Simulation summary

* Fe5Rh (C2/m, #12): r²SCAN saturation magnetization 2.33 T, P(E_F) -46 %
* AuSn2As (R-3m): r²SCAN L* 91, CIELAB a* 0.00, CIE 1976 b* coordinate -1, CIELAB chroma C* 1
* Lu4Ni2C5 (101) (Pmm2, #25), ISPIN = 1: r²SCAN surface energy per unit area 1.52 J/m2
* Si(111) covered by Er3Si5, with Pd segregation: r²SCAN with HSE06 band edges (remark: this method failed its lab check; 4f levels left out) Φ_Bn 0.11 eV, Φ_Bp 1.00 eV
* MgZn2CdTe2Se2 (Pm, #6): HSE Te–neighbour distance averaged over the 4 closest atoms 2.709 Å
* YSc2GaN4 (Pmm2, #25), using the YIn2GaN4 cell parameters: optB88-vdW calculated smallest valence-to-conduction band gap at the same k-point 2.579 eV
* CaNiPd2 (221) (P4/mmm, #123): GGA-PBEsol surface energy per unit area 1.03 J/m2
* Ti5Fe4Ir (P4/mmm, #123): r²SCAN shear modulus 73.5 GPa, elastic modulus 173 GPa, Poisson's ratio (μ) 0.18, mass density 7.93 g/cm³, hydrostatic bulk modulus 86.6 GPa, A_U 0.27
* WVS4 (Cmm2, #35), using the WMoS4 cell parameters: r²SCAN+D3(BJ) nearest-neighbor distance averaged over all atoms 2.360 Å, mean distance d_avg of the 6 nearest atoms from the V site 2.354 Å
* AgMnSe2 (R3m, #160): r²SCAN upper limit of the phonon spectrum 237 cm-1, ⟨ω_ph⟩ 121 cm-1, Debye temperature θ_D from the average phonon frequency 233 K, largest gap in the phonon spectrum 16 cm-1, vibrational energy at 0 K 22.6 meV atom⁻¹, constant-volume specific heat capacity at 298 K 0.300 kJ/(kg K)
* KZnCrCl6 (P-31c, #163): r²SCAN+U+rVV10 3p-projected electron count per K site in the occupied bands 6.0, K 3p-band center vs. VBM (occupied states) -11.35 eV, 3d-projected electron count per Zn site in the occupied bands 10, Zn 3d-band center vs. VBM (occupied states) -4.90 eV, 3d-projected electron count per Cr site in the occupied bands 4.4, Cr 3d-band center vs. VBM (occupied states) -1.89 eV
* Y2SiAs (Cmcm, #63): r²SCAN elastic constant C11 163 GPa, elastic constant C12 43.7 GPa, elastic constant C13 65.5 GPa, elastic constant C22 157 GPa, elastic constant C23 27.8 GPa, elastic constant C33 162 GPa
* NiGeO3 (R-3, #148): BLYP net magnetization 0.40 μB/atom
* GeAsSe (Pnna, #52): r²SCAN+rVV10 elastic constant C11 71.7 GPa, elastic constant C12 38.8 GPa, elastic constant C13 14.7 GPa, elastic constant C22 73.3 GPa, elastic constant C23 10.3 GPa, elastic constant C33 25.5 GPa
* Sr3CoNbO7 (Aea2): HSE largest unsigned sphere-projected magnetic moment among cobalt sites 2.94 Bohr magnetons, largest unsigned sphere-projected magnetic moment among oxygen sites 0.14 Bohr magnetons
* Au3PO4 (P-3m1, #164): r²SCAN+D3(BJ) ΔE_f -0.80 eV atom⁻¹
* Ni7In3 (100) (C2/m, #12), 6.5-Å-thick slab: HSE calculated energy band gap 0.00 eV
* RhCu (P4/nmm, #129): r²SCAN absorptive part ε_2 of the interband dielectric function averaged from 800 to 2500 nm 77
* CsSnF3 (R3c, #161): LDA mean atomic volume 20.3 Å³/atom [measured: CsSnF3 (P21/c): volume 22.72 Å³/atom (296 K, diffraction)]
* Ga5O7(OH) (P63mc, #186): r²SCAN ΔE_f -1.97 eV atom⁻¹
* K2MgCdAs2 (P-4m2, #115): r²SCAN+rVV10 shifted to the HSE06 gap index of refraction at 589 nm for light polarized perpendicular to the c-axis 3.12, refractive index n_c at 589 nm 3.09
* K2Te2 (P-62m, #189): r²SCAN+rVV10 one-dimensional rms displacement of K atoms at 298 K 0.172 Å, one-dimensional rms displacement of Te atoms at 298 K 0.171 Å
* BaMoO4(001) grown on Sr3Ti2O7(001): r²SCAN+rVV10 with HSE06 band edges valence-band offset (BaMoO4 minus Sr3Ti2O7) -1.96 eV, conduction-band offset (BaMoO4 minus Sr3Ti2O7) 0.11 eV
* CsTlVS3 (P-1): r²SCAN+rVV10 ΔE_f -1.11 eV atom⁻¹